We ran r²SCAN on CaO2 (space group Pna21) and found that its ΔH_f is -2.16 eV per atom. Measurements on CaO2 (C11, I4/mmm) find a formation enthalpy of -652.7 kJ/mol (298.15 K).
We ran HSE06+D3(BJ) on H2GaCl5 (space group P1, triclinic) and found that its ΔH_f is -0.94 eV per atom.
We ran r²SCAN on potassium thallium copper fluoride (K2TlCu3F12) (space group C2/m, monoclinic) and found that its ΔH_f is -2.14 eV per atom.
When lithium cadmium aluminum telluride (LiCd2AlTe4) (space group I-42m, tetragonal) is calculated with LDA (remark: doubtful: it includes the strain energy of another functional's geometry), the ΔH_f is -0.52 eV per atom.
When Mn5Fe3N2 (space group I4/mmm) is calculated with GGA-PBEsol (remark: doubtful), the ΔH_f is -0.19 eV per atom.
We ran r2SCAN+rVV10 on C8H13CdCl2N5O4 (space group P-1) and found that its ΔH_f is -0.49 eV per atom.
When CaNi3Al2 intermetallic (space group P4/nmm, tetragonal) is calculated with r²SCAN, the ΔH_f is -0.37 eV per atom.
We ran PET-OMAD-S (machine-learned potential) on Mo2RuIr5Al4 intermetallic (space group I4/mmm, tetragonal) and found that its ΔH_f is -0.65 eV per atom.
We ran HSE on Ti6TaAlC4 (space group P-6m2) and found that its ΔH_f is -0.82 eV per atom.
We ran r2SCAN+rVV10 on yttrium bismuth sulfide (YBi3S6) (space group P2_1/m, monoclinic) and found that its ΔH_f is -0.93 eV per atom.
We ran r2SCAN+rVV10 on RbHf12B16Bi7 (space group P3m1, trigonal) and found that its ΔH_f is -0.77 eV per atom.
We ran r2SCAN0 on CsPO3 (space group P2_1/c, monoclinic) and found that its ΔH_f is -2.50 eV per atom. As measured, it has a formation enthalpy of -1241 kJ/mol (298.15 K, National Bureau of Standards evaluation).
When VWO5 (space group P-1) is calculated with r2SCAN+U, the ΔH_f is -2.29 eV per atom.
When vanadium manganese germanide (V6MnGe) (space group Pm-3, cubic) is calculated with r²SCAN, the ΔH_f is -0.23 eV per atom.
When scandium oxide (Sc3O5) (space group C2/m, monoclinic) is calculated with r²SCAN, the ΔH_f is -3.50 eV per atom.
We ran rMS-RPBEl on CaAlIn intermetallic (space group I4/mmm, tetragonal) and found that its ΔH_f is -0.26 eV per atom.
When TaW2 intermetallic (space group Cmcm, orthorhombic) is calculated with r²SCAN, the ΔH_f is -0.09 eV per atom.
When lead tin telluride (PbSn3Te4) (space group Cmmm, orthorhombic) is calculated with LDA (remark: doubtful: it includes the strain energy of another functional's geometry), the ΔH_f is -0.28 eV per atom.
When WNi4Al (space group F-43m) is calculated with vdW-DF-cx, the ΔH_f is -0.09 eV per atom.
We ran GGA-PBEsol on indium gallium antimonide (InGa6Sb7) (space group R3m, rhombohedral) and found that its ΔH_f is -0.10 eV per atom.
When calcium manganese ruthenium oxide (Ca2MnRuO6) (space group C2/m, monoclinic) is calculated with r2SCAN+U, the ΔH_f is -2.35 eV per atom.
We ran r2SCAN+rVV10 on thallium yttrium gallium iodide (Tl2YGaI6) (space group R3, rhombohedral) and found that its ΔH_f is -0.96 eV per atom.
When Cu2CdGeSSe3 (space group Cm, monoclinic) is calculated with HSE, the ΔH_f is -0.49 eV per atom.
We ran r²SCAN on LiAuSn (space group P63/mmc) and found that its ΔH_f is -0.42 eV per atom.